DFT results

C15H11Br2MnN3 (C2/c) was studied in r2SCAN+rVV10, where its calculated least direct gap equals 1.32 eV.
Within hybrid DFT (HSE06), C12H11NO4 (P-1) is found to have a calculated least direct gap of 4.00 eV and a calculated band gap with spin-orbit coupling of 3.92 eV.
Within hybrid DFT (HSE06), BaLa2MnS5 (I4/mcm) is found to have a calculated least direct gap of 2.33 eV.
CuCd2GaTe4 (I-42m) was studied in HSE06+D3, where its calculated least direct gap equals 1.51 eV, its calculated band gap with spin-orbit coupling equals 1.23 eV, its density equals 6.06 g/cm³ and its energy above competing phases equals 22 meV/atom.
Within r2SCAN+rVV10, K3Gd(C2O4)3·3H2O (P-1) is found to have a calculated least direct gap of 3.60 eV.
BaPr2CuO5 (P4/mbm) was studied in hybrid DFT (HSE06) (remark: 4f levels left out), where its calculated least direct gap equals 3.79 eV.
Within hybrid DFT (HSE06), MgHgSi2P4 (I-4) is found to have a calculated least direct gap of 2.21 eV, a calculated band gap with spin-orbit coupling of 2.19 eV, a density of 4.02 g/cm³ and an energy above competing phases of -5 meV/atom.
GaOF (Fddd) was studied in hybrid DFT (HSE06), where its calculated least direct gap equals 4.32 eV and its calculated band gap with spin-orbit coupling equals 4.32 eV.
Re2SCl8 (C2/m) was studied in hybrid DFT (HSE06), where its calculated least direct gap equals 1.05 eV, its calculated band gap with spin-orbit coupling equals 0.72 eV and its calculated least direct gap with spin-orbit coupling equals 1.03 eV.
Within hybrid DFT (HSE06), NaBa3SbO6 (R-3c) is found to have a calculated least direct gap of 4.88 eV, a calculated band gap with spin-orbit coupling of 4.74 eV, a density of 5.97 g/cm³ and an energy above competing phases of -103 meV/atom.
Rb2GdYTe4 (P-3m1) was studied in hybrid DFT (HSE06), where its calculated least direct gap equals 2.01 eV and its calculated band gap with spin-orbit coupling equals 1.74 eV.
Sr2TeF2 (I4/mmm) was studied in hybrid DFT (HSE06), where its calculated least direct gap equals 3.47 eV and its calculated band gap with spin-orbit coupling equals 3.08 eV.
triclinic RuP4 was studied in HSEsol, where its calculated least direct gap equals 2.15 eV. Measurements on it find a band gap of 0.64 eV (h, triclinic, powder, 400 to 550 K, thermal gap, twice the resistivity activation energy, resistivity vs temperature).
Within hybrid DFT (HSE06), NaCaFe2Cl8 (P-1) is found to have a calculated least direct gap of 0.19 eV.
Within hybrid DFT (HSE06), RbNa2AcBr6 (R3) is found to have a calculated least direct gap of 5.62 eV, a calculated band gap with spin-orbit coupling of 5.44 eV and a calculated least direct gap with spin-orbit coupling of 5.44 eV.
Within LAK, alpha-GeSe (Pnma) (on the r2SCAN+rVV10 structure) is found to have a calculated least direct gap of 1.19 eV. As measured, it has a smallest direct gap of 1.15 eV (single crystal, room-temperature absorption).